DFT results

Formula & Symmetry & System & Theory & Remark & Result & observed \\
\hline
La2MnAgC & P4/mmm & - & DFT (r2SCAN) & - & hull distance 7 meV per atom; cohesive energy (E$_{coh}$) 4.55 eV atom⁻¹; electronic density of states at the Fermi level N(E$_{F}$) 0.66 per eV per atom; bare electronic specific heat coefficient γ 7.75 mJ/(mol K²); ρ 6.64 g cm⁻³ & - \\
rhombohedral Au$_{2}$W$_{3}$Ti$_{3}$ & R32 & - & PBEsol+DMFT & doubtful: differences from other cells or methods may come from unequal k-meshes, smearings or other settings & Sommerfeld coefficient 20.832 mJ/(mol K²) & - \\
tetragonal Mg$_{5}$La$_{4}$ & I4/mmm & - & DFT (r2SCAN) & - & hull distance 95 meV per atom; cohesive energy (E$_{coh}$) 2.74 eV atom⁻¹; electronic density of states at the Fermi level N(E$_{F}$) 0.73 per eV per atom; bare electronic specific heat coefficient γ 15.39 mJ/(mol K²); ρ 4.11 g cm⁻³ & - \\
rhombohedral MnCa$_{4}$F$_{10}$ & R$\bar{3}$m & - & r2SCAN+U & - & C$_{V}$ at 50 K 42 J/(mol K); C$_{V}$ at 100 K 150 J/(mol K); C$_{V}$ at 200 K 280 J/(mol K); C$_{V}$ at 298 K 327 J/(mol K); C$_{V}$ at 600 K 362 J/(mol K); C$_{V}$ at 1000 K 369 J/(mol K) & - \\
orthorhombic Rh$_{5}$Hf$_{6}$Mg & Immm & - & DFT (r2SCAN) & - & hull distance 99 meV per atom; cohesive energy (E$_{coh}$) 6.28 eV atom⁻¹; electronic density of states at the Fermi level N(E$_{F}$) 0.57 per eV per atom; bare electronic specific heat coefficient γ 16.2 mJ/(mol K²); ρ 12.54 g cm⁻³; formation energy with SOC -0.699 eV atom⁻¹ & - \\
Ti2VAl & Cmcm & double counting: fixed, bands: pbesol, kelvin: 600 & PBEsol+DMFT at 600 K with a fixed double counting & - & magnetic-ion contribution to the states at the poorer edge of the DMFT gap (0 if there is no gap or a wide band sets it) 0.00 %; electronic heat capacity coefficient by DMFT 17.6 mJ/(mol K²) & - \\
Co7Cu & Fm-3m & - & PBEsol+DMFT & - & Sommerfeld coefficient 191.52 mJ/(mol K²) & - \\
Mg4As2O & I4/mmm & - & DFT (r2SCAN) & - & C$_{V}$ at 50 K 33.6 J/(mol K); C$_{V}$ at 100 K 87.5 J/(mol K); C$_{V}$ at 200 K 137.2 J/(mol K); C$_{V}$ at 298 K 154.7 J/(mol K); C$_{V}$ at 600 K 169.4 J/(mol K); C$_{V}$ at 1000 K 172.9 J/(mol K) & - \\
orthorhombic Ir$_{2}$LaB$_{2}$ & Fddd & - & DFT (r2SCAN) & - & hull distance 0.0 meV per atom; cohesive energy (E$_{coh}$) 6.96 eV atom⁻¹; electronic density of states at the Fermi level N(E$_{F}$) 0.41 per eV per atom; bare electronic specific heat coefficient γ 4.80 mJ/(mol K²); ρ 11.8 g cm⁻³; formation energy with SOC -0.837 eV atom⁻¹ & - \\
trigonal CuPd$_{2}$Pt$_{3}$ & P$\bar{3}$m1 & at 3 gigapascals & PBEsol+DMFT & - & Sommerfeld coefficient 20.808 mJ/(mol K²) & - \\
delta-Ni2Al3 & P-3m1 & - & PBEsol+DMFT & - & Sommerfeld coefficient 3.510 mJ/(mol K²) & - \\
monoclinic InF$_{2}$ & C2/c & - & DFT (r2SCAN) & - & phonon contribution to the entropy (T = 50 K) 14.4 J/(mol K); phonon contribution to the entropy (T = 100 K) 37.2 J/(mol K); phonon contribution to the entropy (T = 200 K) 72.9 J/(mol K); phonon contribution to the entropy (T = 298 K) 98.1 J/(mol K); phonon contribution to the entropy (T = 600 K) 147.3 J/(mol K); phonon contribution to the entropy (T = 1000 K) 184.8 J/(mol K) & - \\
hexagonal Co$_{5}$Ir & P$\bar{6}$2m & (10$\bar{1}$0)-oriented surface, t$_{film}$ = 3.8 Å & PBEsol+DMFT & - & Sommerfeld coefficient 186.24 mJ/(mol K²) & - \\
NbNi2Rh & Pmmn & - & DFT (r2SCAN) & - & hull distance 4 meV per atom; cohesive energy (E$_{coh}$) 5.67 eV atom⁻¹; electronic density of states at the Fermi level N(E$_{F}$) 0.36 per eV per atom; bare electronic specific heat coefficient γ 3.44 mJ/(mol K²); ρ 10.09 g cm⁻³ & - \\
monoclinic Ru$_{7}$Co$_{3}$ & C2/m & - & PBEsol+DMFT & - & Sommerfeld coefficient 33.40 mJ/(mol K²) & - \\
a-Ge$_{0.05}$P$_{0.15}$Te$_{0.45}$Se$_{0.35}$ & - & - & r2SCAN+rVV10 & a learned potential made the glass & vibrational entropy S$_{vib}$ at 300 K 5.32 k_B per atom; zero-point energy 25.2 meV per atom & - \\
Ni7Ag4 & C2/m & - & PBEsol+DMFT & - & Sommerfeld coefficient 184.6 mJ/(mol K²) & - \\
monoclinic AuCuBa$_{2}$N & P2$_{1}$/m & - & r2SCAN+rVV10 & - & hull distance 74 meV per atom; cohesive energy (E$_{coh}$) 3.98 eV atom⁻¹; electronic density of states at the Fermi level N(E$_{F}$) 0.27 per eV per atom; bare electronic specific heat coefficient γ 3.20 mJ/(mol K²); ρ 7.27 g cm⁻³; formation energy with SOC -0.540 eV atom⁻¹ & - \\
orthorhombic ZnRu$_{6}$Hf$_{5}$ & Immm & - & DFT (r2SCAN) & - & hull distance 5 meV per atom; cohesive energy (E$_{coh}$) 6.66 eV atom⁻¹; electronic density of states at the Fermi level N(E$_{F}$) 0.39 per eV per atom; bare electronic specific heat coefficient γ 11.2 mJ/(mol K²); ρ 13.32 g cm⁻³; formation energy with SOC -0.742 eV atom⁻¹ & - \\
α-AlF$_{3}$ & R$\bar{3}$c & - & DFT (r2SCAN) & - & theoretical density at a temperature of 300 K 3.17 g cm⁻³; static bulk modulus B$_{0}$ 38 GPa; incompressibility at 0 K 36 GPa; incompressibility at 300 K 35 GPa; isobaric heat capacity at 300 K 75.2 J/(mol K); specific heat c at T = 300 K 0.895 J/(g K) & density = 3.1 g/cm³ (trigonal), bulk modulus = 53.06 GPa (powder, 295 K, diamond-anvil X-ray diffraction), heat capacity = 75.1 J/(mol K) (298 K) \\
hexagonal AlSrGe & P6$_{3}$/mmc & - & DFT (r2SCAN) & - & hull distance 0.0 meV per atom; cohesive energy (E$_{coh}$) 3.65 eV atom⁻¹; electronic density of states at the Fermi level N(E$_{F}$) 0.44 per eV per atom; bare electronic specific heat coefficient γ 3.09 mJ/(mol K²); ρ 4.07 g cm⁻³ & - \\
ScMg2ZrAg2Au2 & P-4m2 & - & DFT (r2SCAN) & - & hull distance 3 meV per atom; cohesive energy (E$_{coh}$) 3.69 eV atom⁻¹; electronic density of states at the Fermi level N(E$_{F}$) 0.60 per eV per atom; bare electronic specific heat coefficient γ 11.28 mJ/(mol K²); ρ 8.84 g cm⁻³; formation energy with SOC -0.490 eV atom⁻¹ & - \\
rhombohedral Ni$_{2}$Se$_{3}$ & R$\bar{3}$m & - & PBEsol+DMFT & - & Sommerfeld coefficient 6.820 mJ/(mol K²) & - \\
amorphous Cu–Hf alloy (90 at.% Cu and 10 at.% Hf) & - & - & DFT (r2SCAN) & a learned potential made the glass; some cells are partly ordered & vibrational entropy S$_{vib}$ at 300 K 4.26 k_B per atom; zero-point energy 29.4 meV per atom & - \\